Calculated properties

crystal & space group & system & method & result & measured \\
\hline
ZnTe & - & (110) biaxial strain, ε$_∥$ = -1.5%, ε$_⊥$ = 0 & MACE-MPA-0 (machine-learned potential) & strain energy 4.715 meV per atom; mean in-plane stress (negative in compression) -1.744 GPa & - \\
NaCl-type LaS & - & - & r2SCAN meta-GGA & density 5.56 g/cm3; decomposition energy ΔE$_d$ (compound minus competing phases) -132 meV per atom; E$_{coh}$ per atom 5.88 eV atom⁻¹; Fermi-level density of states 0.59 per eV per atom & density 5.75 g/cm³ (293 K), cohesive energy 281.16 kcal/mol \\
Ba$_2$Sb$_2$Se$_5$ & P$\bar{3}$m1 & - & HSE06 hybrid DFT & calculated lowest direct bandgap 0.76 eV & - \\
Al$_6$In$_2$Te$_2$Se$_3$S$_3$ & P3m1 & - & PBE+D3(BJ) & formation energy -0.54 eV atom⁻¹ & - \\
Re2FeCu & Pmm2 & -3.6% uniaxial strain along [001], other dimensions held & MACE-MPA-0 (machine-learned potential) & strain energy 26.89 meV per atom; uniaxial stress σ (positive in tension) -19.32 GPa & - \\
Zr$_6$PdAl & Pm$\bar{3}$ & - & r²SCAN+rVV10 & formation energy -0.29 eV atom⁻¹ & - \\
NaLi3SiO4 & P42/m & - & r2SCAN meta-GGA & V/N 10.2 Å³/atom & NaLi3SiO4 (I41/a): volume 10.20 Å³/atom (293 K, diffraction) \\
Na$_3$Ni$_5$O$_{10}$Br$_2$ & P1 & - & r²SCAN+U & calculated E$_{gap}$ 0.46 eV & - \\
TlVMo3S8 & R-3m & - & r²SCAN+rVV10 & frequency of the most intense Raman mode above 50 cm⁻¹ 395 cm^-1; dS/dΩ of the strongest Raman line with ω > 50 cm⁻¹ 2069.3 10⁻⁹ per cm and steradian; total Raman scattering efficiency above 50 cm⁻¹ (excluding LO modes) 5553.5 10⁻⁹ per cm and steradian; strongest-peak-to-total Raman area ratio A$_{peak}$/A$_{total}$ 37 %; ω$_{max}$(Γ) without LO-TO splitting 474 cm^-1 & - \\
MgGeO3 & C2/m & (100) surface, 11.6 Å film & DFT (PBE) & surface energy per unit area 0.63 J/m² & - \\
CuRu$_3$ & P4/mmm & - & SevenNet-l3i5 (machine-learned potential) & G$_{VRH}$ 89.15 GPa; E$_{VRH}$ 242.7 GPa; second-order elastic constant C$_{11}$ 459.2 GPa; second-order elastic constant C$_{12}$ 217.1 GPa; second-order elastic constant C$_{13}$ 251.2 GPa; second-order elastic constant C$_{33}$ 308.3 GPa & - \\
HfNbC2 & P4/mmm & 1 + 1 superlattice & r2SCAN meta-GGA & in-plane ρλ product 10.86 10⁻¹⁶ Ω m²; ρ$_0$ × λ (∥ c) 8.980 10⁻¹⁶ Ω m²; ν$_{VRH}$ 0.196; speed of sound (longitudinal, polycrystalline) 7.353 km/s; transverse acoustic velocity v$_T$ in polycrystalline form 4.521 km/s; Debye characteristic temperature from elastic data 652.1 K & - \\
YB$_6$ & Pm$\bar{3}$m & at a pressure of 10 GPa & AM05 & V/N 9.2 Å³/atom & - \\
LaRuCN & Pmmm & - & r²SCAN+rVV10 & magnetic moment 0.00 Bohr magnetons per atom & - \\
GdFe6Ga6 & Immm & - & r2SCAN meta-GGA & V/N 14.3 Å³/atom & - \\
KB$_3$O$_5$ & Cm & - & r²SCAN+rVV10 & magnetic moment 0.00 Bohr magnetons per atom & - \\